Crystal  Space group  System  Functional  Remark  Result  observed
triclinic C₄H₂₀B₆N₂O₁₄  P1̄, #2  -  r2SCAN+rVV10  -  formation energy -1.27 eV/atom  -
amorphous Ta2O5  -  Bi on Ta's site  hybrid DFT (HSE06)  this method failed its lab check; a learned potential made the glass; the carrier often lies away from the defect  σ[ε(+1/0)] over sites, level referenced to the VBM 0.65 eV; σ[ε(+1/-1)] over sites, level referenced to the VBM 0.38 eV; σ[ε(+1/-2)] over sites, level referenced to the VBM 0.30 eV  -
monoclinic CuVO(SeO₃)₂  P2₁/c, #14  -  r2SCAN+rVV10  -  first moment of the normalized copper partial phonon density of states 192 cm^-1; first moment of the normalized vanadium partial phonon density of states 328 cm^-1; first moment of the normalized selenium partial phonon density of states 259 cm^-1; first moment of the normalized oxygen partial phonon density of states 443 cm^-1  -
trigonal Fe₂Si  P3̄m1, #164  -  hybrid DFT (HSE06)  -  computed band gap Eg 0.00 eV  -
orthorhombic SiP  Cmc21  on the r2SCAN+rVV10 structure  hybrid DFT (HSE06)  -  computed band gap Eg 1.89 eV  band gap 1.71 eV
orthorhombic Ni₃(AsO₄)₂  Cmce, #64  -  r2SCAN+U  -  Js 0.17 T  -
monoclinic NaCrSnS₄  Pm, #6  -  DFT (r2SCAN)  -  magnitude of ms(Cr) with SOC 2.77 μB  -
cubic Ca₂NF  Fd3̄m, #227  sulfur substituting for fluorine (S_{F})  r2SCAN with HSE06 band edges  further charges may be stable  ZPL energy for electron capture by the 0 charge state 2.21 eV; structural relaxation energy after a defect of charge 0 captures an electron 0.60 eV; mean phonon energy of the q → q − 1 electron-capture transition with q = 0 52 meV; Huang–Rhys factor (lower bound) for electron capture in the 0 charge state 11.5; classical electron capture barrier ΔEb (initial charge 0) 1.08 eV; Eem (radiative e⁻ capture, initial charge 0) 1.61 eV  -
orthorhombic CaZnGe  Pnma, #62  -  DFT (r2SCAN)  -  minimum zinc–germanium bond distance d_min 2.57 angstrom; minimum calcium–zinc bond distance d_min 3.03 angstrom  -
rhombohedral MnCN₂  R3̄m, #166  -  DFT (r2SCAN)  -  electron effective mass 1.50 m_0  -
hexagonal Ba₃ZnIr₂O₉  P6₃/mmc, #194  -  DFT (r2SCAN)  -  EFG Vzz (Zn) 0.65 ×10²¹ V/m²; electric field gradient asymmetry η at the zinc nucleus 0.36; modulus of the zinc nuclear quadrupole coupling e²Qq/h 1.90 MHz; highest NQR transition frequency for Zn 0.557 MHz  -
Mg5HfPt6  Cmmm  -  DFT (r2SCAN)  -  hafnium 5d density of states at the Fermi energy per eV per hafnium atom 0.48; platinum 5d density of states at the Fermi energy per eV per platinum atom 0.12  -
orthorhombic HgZnS₂  Pmn2₁, #31  -  hybrid DFT (HSE06)  -  computed band gap Eg 1.49 eV  -
rhombohedral B₄P₂AsSb  R3m, #160  at 6 GPa  N12-SX  -  computed lowest direct bandgap 2.587 eV  -
tetragonal LiLa₂AgO₂S₂  P4̄m2, #115  -  DFT (PBEsol)  -  lowest zone-center optical phonon frequency (negative if imaginary) 59.20 cm^-1; direction-averaged optical dielectric constant 6.319; n_avg (long-wavelength limit, mean over directions) 2.514; optical birefringence (extraordinary minus ordinary) -0.088  -
OsS2Br12  C2/m  at 1.5 GPa  r2SCAN+rVV10  -  volume per atom 28.3 Å³ per atom  -
orthorhombic NbW  Cmmm, #65  -  DFT (r2SCAN)  -  mean interband ε″ (800–2500 nm) 28  -
hexagonal SrAuP  P6₃/mmc, #194  cadmium substituting for gold (Cd_{Au}), 1 in 8  hybrid DFT (HSE06)  -  computed energy gap between occupied and unoccupied states 0.000 eV  -
trigonal RbCaVBr₆  P312, #149  -  r2SCAN + spin-orbit coupling  -  μ₀M_spin 0.07 T  -
Tl3LaCl6  P21/c  -  r2SCAN+rVV10  -  volume per atom 32.1 Å³ per atom  -
(0001)-oriented rhombohedral Sr₂NBr surface  R3̄m, #166  top layer a half layer of Br, then Sr  DFT (r2SCAN)  -  unoccupied surface-state depth (Ec − Ess) 0.36 eV; direction-averaged surface stress (tensile positive) 0.1 N/m  -
La3Os  Pnma  -  DFT (r2SCAN)  -  real part of the relative permittivity at 633 nm -1.9; Im(ε) at 633 nm 21  -
rhombohedral MgPSe₃(0001)/rhombohedral LaAlO₃(0001) interface  -  -  r2SCAN+rVV10 with HSE06 band edges  -  valence band discontinuity ΔEv (positive if higher in MgPSe₃) 0.61 eV; conduction band discontinuity ΔEc (positive if higher in MgPSe₃) -1.63 eV  -
Ruddlesden-Popper K₃Zn₂F₇  -  -  r2SCAN50  -  computed band gap Eg 10.85 eV  -
rhombohedral Bi₂SbAs  R3m, #160  -  r2SCAN+rVV10  -  exfoliation energy normalised by in-plane area 30.7 meV Å⁻²; layer exfoliation energy (ΔE_exf) 117 meV atom⁻¹; E_exf (lower-energy stacking) 37.9 meV Å⁻²; vacuum level shift ΔE_vac across the layer 0.98 eV  -
hexagonal Sc₂O₂S  P6₃/mmc, #194  scandium vacancy (V_{Sc})  r2SCAN with HSE06 band edges  -  N_unpaired (q = +1) 0.00; N_unpaired (q = -2) 1; N_unpaired (q = -3) 0.00  -
sillenite Bi₁₂GeO₂₀  -  lead substituting for bismuth (Pb_{Bi})  r2SCAN with HSE06 band edges  further charges may be stable  ZPL energy for electron capture by the 0 charge state 2.73 eV; structural relaxation energy after a defect of charge 0 captures an electron 0.79 eV; mean phonon energy of the q → q − 1 electron-capture transition with q = 0 48 meV; Huang–Rhys factor (lower bound) for electron capture in the 0 charge state 16.2; classical electron capture barrier ΔEb (initial charge 0) 1.20 eV; Eem (radiative e⁻ capture, initial charge 0) 1.94 eV  -
rhombohedral CaYMg₂Au₄  R3̄m, #166  -  DFT (r2SCAN)  -  occupation n_4d per Y atom 2.5; centroid of the occupied Y 4d PDOS (EF = 0) -2.78 eV; occupation n_5d per Au atom 9.8; centroid of the occupied Au 5d PDOS (EF = 0) -4.80 eV  -
monoclinic Na₂PaU₂Se₆  C2/m, #12  -  r2SCAN+rVV10  -  magnitude of ms(Pa) with SOC 1.00 μB; magnitude of ms(U) with SOC 2.44 μB; total spin magnetization with SOC 6.72 μB per formula unit  -
monoclinic Tl₂Sb₂O(PO₄)₂  P2₁/c, #14  -  GLLB-SC  -  computed Eg,dir − Eg (GLLB-SC) 0.14 eV  -
tetragonal Ra₄PbO₅  I4, #79  -  DFT (r2SCAN)  -  electron mass m* in the basal (ab) plane 0.97 m_0; conduction-band effective mass along c 0.54 m_0  -
hexagonal NbVCP  P6₃mc, #186  -  DFT (r2SCAN)  -  bulk modulus K 233 GPa  -